Simulation summary

Formula	Space group	Case	expt.	Functional	Remark	Result
tetragonal cobalt distannide	I4/mcm, no. 140	Ti_Sn, 1 out of 16	-	DFT (r2SCAN)	-	a-axis lattice constant 6.274 Å; unit cell dimension c 5.416 Å; mean distance between the dopant and its 15 nearest neighbours 3.090 Å; volume change per atom -1.371 %
rhombohedral Ba3SiS4O	R3m, no. 160	-	-	DFT (PBEsol)	-	lowest optical-branch frequency at the BZ center (negative for an imaginary mode) 28.05 cm^-1; one-third of the trace of the high-frequency dielectric tensor 4.716; orientationally averaged refractive index in the long-wavelength limit 2.172; extraordinary minus ordinary refractive index -0.162
BaIr3Ga2	P6/mmm	-	-	DFT (r2SCAN)	-	imaginary dielectric function ε_2 (interband only) at 3 eV 7.5; imaginary dielectric function ε_2 (interband only) at 5 eV 4.7
AgAlSnS4	I-4	-	-	DFT (r2SCAN)	-	electron DOS effective mass 0.30 m0; electron effective density of states (Nc) at room temperature 4.1e+18 per cm³; spacing of the two lowest CBs 1.51 eV; hole eff. mass 2.5 m0; m_dh* 6.7 m0; effective density of states for holes at room temperature 4.3e+20 per cm³
C9H7NO4	P21	-	-	r2SCAN+rVV10	-	electron effective mass m* 25.00 m0
orthorhombic ordered BaSe0.25S0.75	Cmmm, no. 65	K_Ba, Wyckoff site 4g, x = 0.24, y = 0, z = 0, growth conditions minimizing the defect's E_form	-	r2SCAN+rVV10 with HSE06 band edges	further charges may be stable	defect formation energy with E_F halfway between the VBM and CBM -0.04 eV
CaO	Pm-3m	-	CaO (Fm-3m): volume 13.95 Å³/atom (298 K, diffraction)	DFT (PBEsol)	-	atomic volume 12.1 Å³ per atom
ScWN3	R3c	interstitial W	-	r2SCAN with HSE06 band edges	further charges may be stable	spectral width of the emission at room temperature (h⁺ capture, initial q = +4) 0.47 eV
tetragonal AlGaMnSe4	I-4, no. 82	-	-	r2SCAN+rVV10	-	elastic stiffness C16 2.0 GPa
ZrSn2O4	I4/mmm	-	-	r2SCAN+rVV10	-	elastic shear modulus 54 GPa; Young's modulus (Y) 130 GPa
Sr3Ca5Mn7TiO24	Cm	-	-	r2SCAN+U	-	volume magnetization μ_0M 0.082 T
trigonal ScAgP2S6	P-31c, no. 163	V_Sc	-	r2SCAN+rVV10 with HSE06 band edges	further charges may be stable	(2-/3-) CTL above the VBM 2.09 eV; (2-/3-) CTL below the CBM 0.87 eV
monoclinic NaCaAlF6·H2O	P21/c, no. 14	-	-	DFT (r2SCAN)	-	root mean square displacement (RMSD) of H along the crystallographic a axis at 298 K 0.169 Å; b-axis RMS displacement of H at 298 K 0.160 Å; square root of the c-axis mean-square displacement (MSD) of H at 298 K 0.195 Å; root mean square displacement (RMSD) of F along the crystallographic a axis at 298 K 0.110 Å; b-axis RMS displacement of F at 298 K 0.108 Å; square root of the c-axis mean-square displacement (MSD) of F at 298 K 0.101 Å
hexagonal Rh6LaGe3Sb	P-6m2, no. 187	-	-	DFT (r2SCAN)	-	occupation n_5p per Sb atom 3.1; occupied Sb 5p band centre relative to E_F -5.14 eV
rhombohedral Hf2GeSb	R3m, no. 160	neutral V_Ge, simulation box of 28 atoms	-	DFT (PBEsol)	-	density of states within about 0.4 eV of the Fermi energy 0.526 states/eV per atom
triclinic C18H30N8NiO10	P-1, no. 2	-	-	r2SCAN+rVV10	-	calculated E_g (direct) 2.64 eV